At the r²SCAN level, Sc5PTe4 [R-3m] shows an ε_2 at 0.5 eV excluding the intraband (Drude) term of 41, an ε_2 at 0.75 eV excluding the intraband (Drude) term of 16, an ε_2 at 1 eV excluding the intraband (Drude) term of 6.4, an ε_2 at 1.25 eV excluding the intraband (Drude) term of 4.5, an ε_2 at 1.5 eV excluding the intraband (Drude) term of 3.9 and an ε_2 at 2 eV excluding the intraband (Drude) term of 3.8.
According to optB86b-vdW, Heusler Ni2MnSn [Fm-3m] has an enthalpy of formation of -0.2 eV/atom. Experimentally, it has a formation enthalpy of -119 kJ/mol, or -0.308 eV per atom (by high-temperature direct reaction calorimetry).
At the HSE level, a (001)-oriented surface of Gd2ZrO5 [Cmcm] (Gd-terminated, with O beneath, from the bulk band edges) shows a surface ionization energy of 4.9 eV.
According to r2SCAN+U, monoclinic V2O3 has an E_above_hull of 0.0 meV per atom and a volumetric mass density of 4.91 g/cm^3. When V2O3 (R-3c) is measured, the density is 4.87 g/cm³ (293 K).
At the r²SCAN level, PdAg2Au3 [Fddd] shows a reflectivity for light of wavelength 450 nm of 51 %, a reflectivity for light of wavelength 550 nm of 60 %, a reflectivity for light of wavelength 633 nm of 65 % and a reflectivity for light of wavelength 650 nm of 66 %.
At the r²SCAN level, NiAs-type CrTe (remark: without LO-TO splitting) shows a highest phonon wavenumber at q = 0 (without LO–TO splitting) of 204 cm^-1.
At the r²SCAN level, NdCrOSe2 [C2/m] shows an average atomic basin volume of neodymium from Bader analysis of 17.5 Å^3, an average atomic basin volume of chromium from Bader analysis of 10.2 Å^3, an average atomic basin volume of oxygen from Bader analysis of 12.5 Å^3 and an average atomic basin volume of selenium from Bader analysis of 26.3 Å^3.
At the r²SCAN level, CaCdO2 [R-3m] shows a V/N of 13 Å³/atom.
At the optB88-vdW level, ZrHfRu2 [Fm-3m] shows a computed VBM–CBM gap of 0.0 eV.
At the r2SCAN+rVV10 level, mackinawite (FeS) [P4/nmm] shows a site magnetic moment (max.) of 2.93 μ_B, a magnetisation μ_0M of 0.00 T and a magnetic energy difference ΔE = E_other − E_FM (lowest-energy other order) of -369 meV per magnetic atom. Experiment gives FeS (hexagonal) an ordered moment of 4 μB (for Fe, neutron diffraction).
At the r2SCAN+rVV10 level, AlGe5Bi2 [C2/m] shows a volumetric mass density of 6.49 g/cm^3, an energy relative to competing phases of 63 meV per atom, a cohesive energy (E_coh) of 3.58 eV/atom and an electronic DOS g(E_F) of 0.22 per eV per atom.
At the r2SCAN + spin-orbit coupling level, electrons in the conduction band of Mg3HgS4 [Pmn2_1] shows a thermoelectric power (TEP) at 600 K with doping of 1e+18 per cubic centimetre of -432 μV K⁻¹, a thermoelectric power (TEP) at 600 K with doping of 1e+19 per cubic centimetre of -240 μV K⁻¹ and a thermoelectric power (TEP) at 600 K with doping of 1e+20 per cubic centimetre of -87 μV K⁻¹.